Crystal; Space group; Case; Method; Remark; Result; expt.
Pa2ScB6C3; P6/mmm; -; r2SCAN; -; "lightness (L*) 73; colour parameter a* 0.00; b* value 5; CIELAB chroma C* 5"; -
K3(SH)2(SeH); P-1; -; r2SCAN; -; "G 7 GPa; Young's modulus 18 GPa"; -
GeS; Cmc21; -; DD-RSH-CAM with spin-orbit coupling; -; theoretical energy by which the lowest direct gap exceeds the band gap with the DD-RSH-CAM functional 0.58 eV; -
α-Ti2O3; -; +1.5% axial strain in the [1-100] direction; PBEsol; -; V/N 10.2 A^3/atom; unstrained Ti2O3 (R-3c): volume = 10.44 Å³/atom (diffraction)
Y3Rh8Cu; R3m; -; r2SCAN; -; "principal EFG component Vzz at the Cu site -0.32 ×10²¹ V/m²; quadrupole asymmetry parameter for copper 0.00; modulus of the copper nuclear quadrupole coupling e²Qq/h 1.71 MHz; Cu NQR frequency ν_NQR (highest line) 0.854 MHz"; -
Cr3Si on N-terminated diamond(111); -; -; r2SCAN; -; interfacial energy γ 3.76 J/m2; -
CaGa2O4; P21/c; -; r2SCAN; -; "r.m.s. amplitude of vibration of oxygen parallel to the a axis at 298 K 0.106 Å; rms displacement u_rms of O along [010] at T = 298 K 0.100 Å; rms displacement of O along c at 298 K 0.099 Å"; -
Mg4Zn2In5; P2/m; -; r2SCAN; -; "Zn 3d orbital occupancy per atom 10; occupied Zn 3d band center relative to the Fermi level -7.78 eV; In 5s orbital occupancy per atom 1.4; occupied In 5s band center relative to the Fermi level -5.34 eV; In 5p orbital occupancy per atom 2.6; occupied In 5p band center relative to the Fermi level -3.14 eV"; -
Bi10Mo3O24; C2; -; HSE06; -; "electronic part of the relative permittivity (εel) 4.87; RI 2.21; birefringence magnitude 0.051; reflectivity below the band gap 0.142; high-frequency polarizability α∞ 78.4 Å³ per formula unit"; -
Ba2SrAs4(010) surface; Fdd2; top layer BaAs, then SrAs2; r²SCAN+rVV10; -; surface energy γ 0.58 J/m2; -
amorphous 57ZrO2–26SiO2–17HfO2 (mol%); -; -; r²SCAN+rVV10; a learned potential made the glass; "harmonic phonon specific heat at 500 K 0.532 J/(g K); harmonic phonon specific heat at 600 K 0.554 J/(g K)"; -
ordered Mg0.5Cd0.5S0.5Se0.5; Pmm2; -; PBEsol; -; "Voigt–Reuss–Hill shear modulus 16.18 GPa; VRH Young's modulus 44.16 GPa; Poisson's ratio (Voigt–Reuss–Hill average) 0.365; polycrystalline longitudinal elastic wave velocity vl 4.327 km/s; transverse wave speed cT in a polycrystalline solid 1.996 km/s"; -